At the r²SCAN, harmonic, at constant volume level, ThB$_{12}$ (thorium dodecaboride) in No. 225 (element: Th) shows an isochoric heat capacity at 298 K from r2SCAN harmonic lattice dynamics of 170 J/(mol K).
According to r2SCAN meta-GGA, Ir$_4$RhY$_2$B$_4$ in No. 69 has an E$_{hull}$ of 20 meV/atom, a crystal binding energy relative to isolated atoms of 6.90 eV/atom, a total DOS at the Fermi energy of 0.30 per eV per atom, a bare electronic specific heat coefficient γ of 7.8 mJ/(mol K²), a density of 12.04 g/cm³ and a formation enthalpy with spin-orbit coupling of -0.803 eV/atom.
According to PBEsol+DMFT, Sc2Nb6AsP3 in Amm2 has a linear specific heat coefficient γ of 14.69 mJ/(mol K²).
According to r2SCAN meta-GGA, FeGeOS in Pca21 has a constant-volume heat capacity (Cv, 50 K) of 24.4 J/(mol K), a constant-volume heat capacity (Cv, 100 K) of 50.4 J/(mol K), a constant-volume heat capacity (Cv, 200 K) of 77.6 J/(mol K), a constant-volume heat capacity (Cv, 298 K) of 88.0 J/(mol K), a constant-volume heat capacity (Cv, 600 K) of 96.4 J/(mol K) and a constant-volume heat capacity (Cv, 1000 K) of 98.4 J/(mol K).
According to PBEsol+DMFT, Mn$_3$Si (trimanganese silicide) in No. 223 has a linear specific heat coefficient γ of 33.356 mJ/(mol K²). Experimentally, Mn3Si (Fm-3m) has a Sommerfeld coefficient of 68.8 mJ/(mol K²) (roughly, at low temperatures, from the heat capacity, on a polycrystal).
According to r2SCAN meta-GGA, LaCuP in P-6m2 has an E$_{hull}$ of 101 meV/atom, a crystal binding energy relative to isolated atoms of 4.85 eV/atom, a total DOS at the Fermi energy of 0.66 per eV per atom, a bare electronic specific heat coefficient γ of 4.65 mJ/(mol K²) and a density of 6.43 g/cm³.
According to PBEsol+DMFT, Fe$_2$YLaCGe$_2$ (010) in No. 8 (slab thickness = 6.0 Å) has a linear specific heat coefficient γ of 36.659 mJ/(mol K²).
According to r2SCAN meta-GGA, Mn11Pd21 in P4/mmm has a S$_{vib}$(50 K) of 102 J/(mol K), a S$_{vib}$(100 K) of 381 J/(mol K), a S$_{vib}$(200 K) of 829 J/(mol K), a S$_{vib}$(298 K) of 1126 J/(mol K), a S$_{vib}$(600 K) of 1670 J/(mol K) and a S$_{vib}$(1000 K) of 2074 J/(mol K).
According to r²SCAN+rVV10, PtRbP in No. 187 has an E$_{hull}$ of 130 meV/atom, a crystal binding energy relative to isolated atoms of 4.06 eV/atom, a total DOS at the Fermi energy of 0.78 per eV per atom, a bare electronic specific heat coefficient γ of 5.52 mJ/(mol K²), a density of 6.88 g/cm³ and a formation enthalpy with spin-orbit coupling of -0.551 eV/atom.
According to PBEsol+DMFT, NiRu$_5$ in No. 123 has a linear specific heat coefficient γ of 22.380 mJ/(mol K²).
At the a learned potential, harmonic, at constant volume, on a structure that the potential relaxed and DFT didn't level, Cd$_7$Mg$_8$PbO$_{16}$ in No. 2 shows a harmonic heat capacity at 298 K by a learned potential of 662 J/(mol K).
According to r2SCAN meta-GGA, PuOTe in No. 129 has a crystal binding energy relative to isolated atoms of 5.20 eV/atom, a total DOS at the Fermi energy of 0.20 per eV per atom, a bare electronic specific heat coefficient γ of 1.41 mJ/(mol K²), a density of 10.55 g/cm³ and a formation enthalpy with spin-orbit coupling of -2.428 eV/atom.